Simulation summary

formula & symmetry & case & expt. & theory & remark & result \\
\hline
Bi3AlO6 & Cmc2_1 & (010) surface plane & - & band alignment in G0W0 (on r²SCAN's bands) & the crystal distorts in a learned potential & surface G₀W₀ ionisation potential (IP) 7.11 eV; E_vac − E_CBM (G_0W_0) 3.33 eV \\
Ba2LaNbO6 & C2/m & negative charge carriers (e⁻) & - & r²SCAN + SOC & - & Seebeck coefficient α for a doping density of 1e+18/cm³ at 900 K -751 μV/K; Seebeck coefficient α for a doping density of 1e+19/cm³ at 900 K -553 μV/K; Seebeck coefficient α for a doping density of 1e+20/cm³ at 900 K -357 μV/K; Seebeck coefficient α for a doping density of 1e+21/cm³ at 900 K -175 μV/K \\
VMoNi4 & Pmmm & 1/1 SL & - & r²SCAN+rVV10 & - & E_form -0.1 eV per atom \\
scandium monosilicate (Sc2SiO5) & I4_1/amd & - & Sc2SiO5 (monoclinic C2/c): density 3.52 g/cm³ (single crystal) & r2SCAN meta-GGA & - & E above hull 65 meV atom⁻¹; atomization energy per atom 6.87 eV per atom; calculated density 3.32 g/cc \\
Au2BrI & P42cm & - & - & HSE06+D3(BJ) & doubtful: it relaxed to a cell whose proportions differ from the given one's by over 8% & frequency of the lowest Γ-point optical mode (negative values denote imaginary frequencies) 23.62 cm^-1 \\
Ag2Al2TeSe3 & C2 & Te vacancy & - & r²SCAN+rVV10 with HSE06 band edges & - & (0/2+) charge transition level above the VBM 0.58 eV; (0/2+) charge transition level below the CBM 1.61 eV; (-/0) charge transition level above the VBM 1.53 eV; (-/0) charge transition level below the CBM 0.67 eV; (2-/-) charge transition level above the VBM 2.06 eV; (2-/-) charge transition level below the CBM 0.14 eV \\
lanthanum disilicide (LaSi2) & P4_2/mmc & - & - & r2SCAN meta-GGA & - & modulus of rigidity 38 GPa; Young's modulus (Y) 98 GPa \\
amorphous O0.5714In0.1429Ga0.1429Zn0.1429 & - & phosphorus at the gallium position, arithmetic mean over sites & - & HSE06 hybrid DFT & this method failed its lab check; a learned potential made the glass; only 2 of 6 sites gave a value & (+/2+) charge transition level above the VBM 3.01 eV; (+/2+) charge transition level below the CBM -0.27 eV; (0/+) charge transition level above the VBM 2.90 eV \\
RhPtCuIn & F-43m & - & - & r2SCAN meta-GGA & - & DOS at the Fermi level 0.25 per eV per atom \\
amorphous O0.6667Hf0.3333 & - & boron interstitial defect, arithmetic mean over sites & - & HSE06 hybrid DFT & this method failed its lab check; a learned potential made the glass & U_eff = E(q+1) + E(q−1) − 2E(q) at q = +2 -1.03 eV \\
4H-carborundum & - & iron interstitial defect & - & HSE06 hybrid DFT & - & (+/2+) charge transition level above the VBM 0.94 eV; (+/2+) charge transition level below the CBM 2.21 eV; (0/+) charge transition level above the VBM 2.08 eV; (0/+) charge transition level below the CBM 1.06 eV; (-/0) charge transition level above the VBM 2.59 eV; (-/0) charge transition level below the CBM 0.55 eV \\
alpha-trisilicon tetranitride & - & - & optical gap 5.6 eV (powder, diffuse reflectance edge) & HSE06 hybrid DFT & - & calculated minimum direct energy gap 6.20 eV \\